First-principles data

We ran optB88-vdW on In4NSb3 (Cm) and found that its computed bandgap is 0.00 eV. When the (11-20) facet of SrNiH6 (R-3m) (t_film = 7.0 Å) is calculated with r2SCAN meta-GGA, the computed direct gap E_g,dir is 2.237 eV. We ran r²SCAN+U+rVV10 on RbAgMnCl4 (P21/m) and found that its zz component of the Rb electric-field-gradient tensor in its principal axis system is -1.91 ×10²¹ V/m², its EFG asymmetry parameter η at the Rb site is 0.36, its abs(C_Q) for Rb is 6.17 MHz, its highest zero-field quadrupole resonance frequency of the Rb nuclei is 3.15 MHz, its zz component of the Ag electric-field-gradient tensor in its principal axis system is -5.06 ×10²¹ V/m² and its EFG asymmetry parameter η at the Ag site is 0.96. When LaCrSe3 (Pnma) (temp. 600 K) is calculated with r2SCAN meta-GGA, the cubic anharmonic force as a percentage of the harmonic force at classical thermal displacements is 23, the percent 4-phonon contribution to τ⁻¹ of heat-carrying phonons is 13 and the percentage of κ_lat carried by phonon coherences is 15. When Hg3Zn2Se5 (R3m) is calculated with PET-MAD-S 1.6 (machine-learned potential), the C44 is 16.21 GPa, the polycrystalline Poisson's ratio ν (Hill average) is 0.342, the aggregate compressional wave velocity V_P is 3.272 km s⁻¹, the isotropic aggregate V_S is 1.604 km s⁻¹ and the Debye temperature from elastic constants is 179.1 K. When Tl3Mg2VF9 (P-3m1) is calculated with r²SCAN+U, the E_above_hull is 7 meV atom⁻¹, the D_calc is 7.02 g/cm^3 and the formation energy per atom including spin-orbit coupling is -2.888 eV per atom. We ran LDA+U on ZnBi2ZrO6 (R3) (remark: doubtful) and found that its electron band mass is 0.73 m₀. When CaCrIrO6 (P-31c) is calculated with r2SCAN meta-GGA, the abs(C_Q) for Cr is 2.59 MHz, the highest zero-field quadrupole resonance frequency of the Cr nuclei is 1.37 MHz, the zz component of the O electric-field-gradient tensor in its principal axis system is 5.72 ×10²¹ V/m², the EFG asymmetry parameter η at the O site is 0.33, the abs(C_Q) for O is 3.54 MHz and the highest zero-field quadrupole resonance frequency of the O nuclei is 1.04 MHz. When CoPt(NH3)4(C2O4)2·4H2O (I222) is calculated with r²SCAN+U+rVV10, the electron effective mass along a is 14 m₀ and the m_e*[010] is 24 m₀. We ran HSE06 hybrid DFT on NpHCl6 (P-1) and found that its computed bandgap is 2.85 eV. When Zn5Cu4 (I4/mmm) (at 12 GPa) is calculated with SevenNet-l3i5 (machine-learned potential) (remark: doubtful: it relaxed to a cell whose proportions differ from the given one's by over 8%; without LO-TO splitting), the maximum zone-center phonon frequency (no LO-TO splitting) is 231 cm^-1. We ran HSE06+D3(BJ) on C7H7ClO4 (P-1) (at p = 0.5 GPa) (remark: doubtful) and found that its harmonic average of the effective mass of holes over crystal directions is 4.309 m₀. When ReTc2Se4 (P1) is calculated with r2SCAN meta-GGA, the saturation magnetisation μ_0M_s is 0.078 T and the spin polarization at the Fermi level is 30 %. When NdCu4Ag (F-43m) is calculated with r2SCAN meta-GGA, the volume is 15.4 Å³/atom. We ran r²SCAN+rVV10 and r²SCAN on MgGaAlTe2Se2 (P1) and found that its effective longitudinal optical phonon frequency is 32 meV. We ran r²SCAN+rVV10 on F-43m AlAs(110) on I-42d CuInSe2(110) and found that its separation work is 1.49 J/m², its closest atomic contact across the interface is 2.36 Å and its interface dipole potential step is 0.00 eV. Measurements on unstrained ScVO4 (I41/amd) find an optical gap of 3.49 eV (77 K, lowest band of the luminescence excitation spectrum). When zircon-type ScVO4 ((001) in-plane biaxial strain of +3%, no out-of-plane cell relaxation) is calculated with HSE06 hybrid DFT, the computed direct gap E_g,dir is 4.234 eV, the E(ε) − E(0) is 19.60 meV atom⁻¹ and the average of the two in-plane principal stresses (tension taken as positive) is 8.425 GPa. We ran r²SCAN with HSE06 band edges on Te on Sb's site in Sb2O3 (Pccn) (in the growth that favours it most) and found that its defect formation energy at the valence band maximum (q = +1) is -0.72 eV, its defect formation energy at the valence band maximum (q = -1) is 3.63 eV, its defect formation energy at the valence band maximum (q = -2) is 5.78 eV and its defect formation energy at the valence band maximum (q = -3) is 7.66 eV. When Sr4P2BrCl (P2/m) is calculated with r²SCAN+rVV10, the electron band mass is 0.47 m₀. When the V_N defect in Mg2GaPN4 (Pmn21) (Wyckoff site 4b, x = 0.22, y = 0.81, z = 0.09, growth conditions minimizing the defect formation energy) is calculated with r²SCAN with HSE06 band edges (remark: further charges may be stable), the defect formation energy at the valence band maximum (q = +3) is -0.90 eV, the defect formation energy at the valence band maximum (q = +2) is -0.45 eV, the defect formation energy at the valence band maximum (q = +1) is 0.15 eV, the defect formation energy at the valence band maximum (q = 0) is 2.48 eV and the defect formation energy at the valence band maximum (q = -1) is 5.42 eV. When the (11-20) surface of LiAuH2 (R-3m) (11.0 Å film) is calculated with r2SCAN meta-GGA, the E_vac − E_CBM is 3.66 eV. Measurements on CeB4 (P4/mbm) find a volume of 10.62 Å³/atom (diffraction). We ran rVV10 on CeB4 (P4/mbm) and found that its volume is 10.6 Å³/atom. We ran r²SCAN with HSE06 band edges on the Sc3Si5/SiGe(110) contact and found that its Φ_Bn is 0.677 eV and its Φ_Bp is 0.358 eV. When Ti27S52 (C2) is calculated with r²SCAN+rVV10, the E_form is -1.52 eV per atom.